formula	volume of the unit cell (measured)
Na3Cu4S4 (Pbam, 22 atoms per cell, diffraction)	395 Å³, or 17.96 Å³ per atom
CsNaH2C2O4 (Pnma, Z = 12, 180 K, diffraction)	1752 Å³, or 14.60 Å³ per atom
AlNi (β, CsCl type, Pm-3m, Z = 1, 298 K)	24.14 Å³, or 12.07 Å³ per atom
SiO2 (high-quartz, P6422, 9 atoms per cell, high-temperature form)	119.6 Å³, or 13.29 Å³ per atom
Ag2Se (P212121, Z = 4, diffraction)	237.6 Å³, or 19.80 Å³ per atom
Ba (bcc, Im-3m, 2 atoms per cell, 293 K)	126.4 Å³, or 63.22 Å³ per atom
Gd2MgGe2 (P4/mbm, 10 atoms per cell, X-ray diffraction)	227.5 Å³, or 22.75 Å³ per atom
CeNi (Cmcm, 8 atoms per cell, 298 K, synchrotron X-ray powder diffraction)	173.4 Å³, or 21.67 Å³ per atom
LaPb3 (Pm-3m, Z = 1)	117.9 Å³, or 29.47 Å³ per atom
Tb2Mg3Ni2 (Cmmm, 14 atoms per cell, 295 K, diffraction)	308.6 Å³, or 22.04 Å³ per atom
B (P42/nnm, 50 atoms per cell, diffraction)	384.2 Å³, or 7.68 Å³ per atom
NbFeSb (half-Heusler, F-43m, 12 atoms per cell, ceramic)	210.6 Å³, or 17.55 Å³ per atom
Ca(OH)2 (C6, P-3m1, 5 atoms per cell)	55.14 Å³, or 11.03 Å³ per atom
Cr3Rh (A15, Pm-3n, 8 atoms per cell)	100.9 Å³, or 12.62 Å³ per atom
Au2Na (C15 (Cu2Mg type), Fd-3m, 24 atoms per cell)	472.7 Å³, or 19.70 Å³ per atom
LaSb5O12 (R-3m, hexagonal axes, 54 atoms per cell, 293 K, diffraction)	753.9 Å³, or 13.96 Å³ per atom